Simulation summary

tetragonal Ba$_2$RuS$_6$Sr in No. 87 was studied in DFT-r2SCAN, where its ΔH$_f$ equals -1.39 eV atom⁻¹.
Within r2SCAN+U, monoclinic O$_{12}$P$_4$V in No. 15 is found to have a ΔH$_f$ of -2.33 eV atom⁻¹.
monoclinic HfN$_6$Sc$_4$Ti in No. 12 was studied in DFT-r2SCAN, where its ΔH$_f$ equals -2.13 eV atom⁻¹.
Within MACE-MPA-0 (machine-learned potential), TaIrPtAl in R3m (remark: doubtful: it relaxed to a cell whose proportions differ from the given one's by over 8%) is found to have a ΔH$_f$ of -0.60 eV atom⁻¹.
rhombohedral Li$_4$Sb$_2$Sr in No. 166 was studied in DFT-r2SCAN, where its ΔH$_f$ equals -0.93 eV atom⁻¹.
Within DFT-r2SCAN, monoclinic Ir$_2$La$_2$Sn in No. 15 is found to have a ΔH$_f$ of -0.87 eV atom⁻¹.
Within RPA@r2SCAN, tetragonal HfInRuSc in No. 99 is found to have a ΔH$_f$ of -0.52 eV atom⁻¹.
Within MACE-MPA-0 (machine-learned potential), CuPtAl12 in R-3 is found to have a ΔH$_f$ of -0.13 eV atom⁻¹.
Within r2SCAN+rVV10, Ba3PtP in P21/c is found to have a ΔH$_f$ of -0.96 eV atom⁻¹.
monoclinic P$_5$SY$_6$ in No. 12 was studied in DFT-r2SCAN, where its ΔH$_f$ equals -2.00 eV atom⁻¹.
Zr3TiSb2As2 in P-3m1 (P3m1 order with 5% unlike pairs) was studied in PET-MAD-S 1.6 (machine-learned potential) (remark: doubtful: a label or description may not fit the structure that was computed), where its ΔH$_f$ equals -1.06 eV atom⁻¹.
Within DFT-r2SCAN, CrB-type AlHf in No. 63 is found to have a ΔH$_f$ of -0.46 eV atom⁻¹. In experiments on AlHf (Cmcm), the formation enthalpy is -79.79 kJ/mol (direct synthesis calorimetry).
orthorhombic BiIn$_{14}$Mg in No. 38 was studied in DFT-r2SCAN, where its ΔH$_f$ equals 0.00 eV atom⁻¹.
rhombohedral Br$_6$Ga$_2$Pb in No. 146 was studied in PBEsol+D3(BJ) (remark: doubtful: it includes the strain energy of another functional's geometry), where its ΔH$_f$ equals -1.01 eV atom⁻¹.
Within vdW-DF2, rhombohedral Cl$_3$Re in No. 166 is found to have a ΔH$_f$ of -0.92 eV atom⁻¹. In experiments on it, the formation enthalpy is -264 kJ/mol (298 K).
cubic O$_2$Si in No. 217 was studied in DFT-r2SCAN, where its ΔH$_f$ equals -3.01 eV atom⁻¹. In the lab, O2Si (cristobalite) shows a formation enthalpy of -909.5 kJ/mol (298 K).